Calculated properties

Sn2Sc2S5, nanosheet; HSE; calculated band gap 0.60 eV
1T-Sc2CCl2 (space group P-3m1, No. 164), nanosheet, 3L; HSEsol; calculated band gap 1.61 eV
SiTi (space group I-4m2), on the lattice of SiGa; MS2; calculated band gap 0.00 eV; vs experimental value: unstrained SiTi (Pnma): band gap 0 eV (metallic, no gap)
infinite-layer CuSrO2 (space group P4/mmm, No. 123); HSE; calculated band gap 2.16 eV; vs experimental value: CuSrO2 (phase not stated): optical gap 1.8 eV (charge-transfer gap)
BaBr2·2H2O (space group P4/nmm); DD-r2SCANH with spin-orbit coupling; calculated band gap 6.64 eV
CaC2 (space group C2/m, No. 12); r²SCAN; calculated band gap 2.95 eV
RuSc2PdTe2 (space group P-4m2, No. 115); HSE; calculated band gap 0.74 eV
Ca2PI (space group R-3m, No. 166); HSE06@PBE; calculated band gap 2.43 eV
wulfenite (MoPbO4); HSE; calculated band gap 3.99 eV
Hf2TiSnC2O2 (space group Pm), 1 + 1 superlattice; LAK; calculated band gap 0.00 eV
La2MnAlO6 (space group P4/mmm); GGA-PBEsol; calculated band gap 0.00 eV
β-SiC; LDA (VWN); calculated band gap 1.32 eV; vs experimental value: band gap 2.2 eV (β (cubic, diamond-type))
B3 AlP; GW (G₀W₀@PBE); calculated band gap 2.34 eV; vs experimental value: band gap 2.5 eV (4 K, excitonic edge of the indirect gap)
TaCsNF3 (space group P-62m, No. 189); HSE; calculated band gap 2.78 eV
InGaO3 (space group R3c), -0.8% uniaxial strain along [11-20]; HSE06@PBE; calculated band gap 3.36 eV; vs experimental value: unstrained InGaO3 (β-Ga2O3 type, C2/m): band gap 3.3 eV (approximate)
zinc blende Sn0.5Ge0.5 (110), 8.6 Å film with H-terminated surfaces; PBE+SOC; calculated band gap 0.71 eV
Hf3GeO8 (space group I-42m, No. 121); HSE; calculated band gap 6.37 eV
AuKTe (space group P63/mmc, No. 194); HSE06+D3; calculated band gap 0.13 eV
ordered AuCl0.75Br0.25 (space group P4/mmm, No. 123); SCAN; calculated band gap 0.00 eV
AuCs5P2 (space group R-3m, No. 166); HSE; calculated band gap 1.30 eV
Ag2NiBr6 (space group R-3); HSE; calculated band gap 0.00 eV
Bi2LiSbO6 (space group P21/c, No. 14); DD-r2SCANH with spin-orbit coupling; calculated band gap 4.20 eV
ordered PbGe0.5Si0.5O4 (space group C2/m, No. 12); vdW-DF-C09; calculated band gap 0.34 eV
Si31P (space group I-43m, No. 217); r²SCAN; calculated band gap 0.00 eV
HfY2O5 (space group Cmcm, No. 63); HSE; calculated band gap 5.82 eV
MoLi4O5 (space group I4, No. 79); r2SCAN+rVV10; calculated band gap 3.27 eV
V2NaRb3O7 (space group C2/m, No. 12); HSE; calculated band gap 5.07 eV
rock-salt BaSe (space group Fm-3m), -3% uniaxial strain along [111]; PBE0; calculated band gap 3.41 eV; vs experimental value: unstrained BaSe (Fm-3m): band gap 3.6 eV
B-site ordered inverse spinel Fe2NiO4 (space group P4122, No. 91); r2SCAN+U; calculated band gap 2.07 eV
ordered BaZr0.5Ti0.5O3 (space group P4/mmm, No. 123); PBEsol0; calculated band gap 3.99 eV; vs experimental value: BaZr0.5Ti0.5O3 (alloy, Pm-3m): band gap 3.3 eV (diffuse reflectance)
MnMgSi (space group P4/nmm, No. 129); r²SCAN; calculated band gap 0.00 eV
Lu2AuO2F3 (space group R-3m); HSE; calculated band gap 4.01 eV